Experimental results

Q: What unit cell volume has been measured for Th2Hg (I4/mcm, 12 atoms per cell, diffraction)?
A: 349.6 Å³.